With rVV10, we obtain for Tl2O2ClI in Pmm2 (+3.6% biaxial strain in the (001) plane) a calculated E_gap of 0.0 eV.
Calculations on Cm2O2Se in P-3m1, trigonal with HSE06 yield a calculated E_gap of 2.9 eV.
With HSE06, we obtain for Ce2EuK3O6 in C2/m, monoclinic a calculated E_gap of 0.1 eV.
With PBEsol, we obtain for half-Heusler LuNiSb in F-43m a calculated E_gap of 0.2 eV.
Calculations on Rb2Se4TmY in P2/m, monoclinic with HSE06 (remark: 4f levels left out) yield a calculated E_gap of 2.8 eV.
With r²SCAN, we obtain for PuS4Th in P4/mmm, tetragonal a calculated E_gap of 0.5 eV.
Calculations on Se3SnTl4 in I4/mcm, tetragonal with r²SCAN+rVV10 yield a calculated E_gap of 0.0 eV.
With HSE06, we obtain for Br6CdIn2Pb in P4mm, tetragonal a calculated E_gap of 3.0 eV.
With HSE06, we obtain for LiReO4 in I-4 a calculated E_gap of 5.8 eV.
In the lab, LaCuOSe (P4/nmm) shows a band gap of 2.8 eV (ZrCuSiAs type). With evGW@r²SCAN, we obtain for lanthanum copper oxyselenide in P4/nmm, tetragonal a calculated E_gap of 3.0 eV.
Experiment gives unstrained InSe (R3m) a band gap of 1.22 eV (modulated reflectance at room temperature). Calculations on rhombohedral indium monoselenide (+3% shear strain between [1-100] and [0001]) with DD-RSH-CAM yield a calculated E_gap of 1.5 eV.
Calculations on Nb3Ru2Ta in Cmmm, orthorhombic with r²SCAN yield a calculated E_gap of 0.0 eV.
With GFN1-xTB (tight binding), we obtain for MoS3Se5W3 in P3m1, trigonal (at 1.5 GPa) a calculated E_gap of 0.8 eV.
Calculations on Ca4Cu4SbAs3 in I4mm with HSE06 (remark: doubtful) yield a calculated E_gap of 0.3 eV.
With HSE06, we obtain for Hg2K2SeTe2 in C2/m, monoclinic a calculated E_gap of 1.1 eV.
Calculations on the (101) surface of BaNiAuP in P4/nmm (3.7 Å film) with PBEsol+DMFT yield a calculated E_gap of 0.0 eV.
Calculations on a (10-10) surface slab of GaHf2Ni4Zn (about 10 Å thick, with Pt for the outermost Ni) with PBEsol yield a calculated E_gap of 0.0 eV.
Calculations on AsCs8I2P in C2/m, monoclinic with PBEsol (remark: doubtful: it relaxed to a cell whose proportions differ from the given one's by over 8%) yield a calculated E_gap of 0.0 eV.
In experiments on SrCuO2 (phase not stated), the optical gap is 1.8 eV (charge-transfer gap). With HSE06, we obtain for infinite-layer SrCuO2 in P4/mmm a calculated E_gap of 2.2 eV.
Calculations on Mg4S3Te in P-43m, cubic with vdW-DF2 yield a calculated E_gap of 2.2 eV.
Calculations on F6SrZn2 in C2/m, monoclinic (-1.2% biaxial strain in the (001) plane) with DD-r²SCANH yield a calculated E_gap of 10.7 eV.
With evGW0@r²SCAN, we obtain for BiSbTe5 in Cm, monoclinic (-1% uniaxial strain along [010]) a calculated E_gap of 0.8 eV.
With HSE06, we obtain for Mg2NiRuSb2 in Ibam, orthorhombic a calculated E_gap of 0.0 eV.
Calculations on Br2Ca3Cl6Mg in C2/m, monoclinic with HSE06 yield a calculated E_gap of 5.9 eV.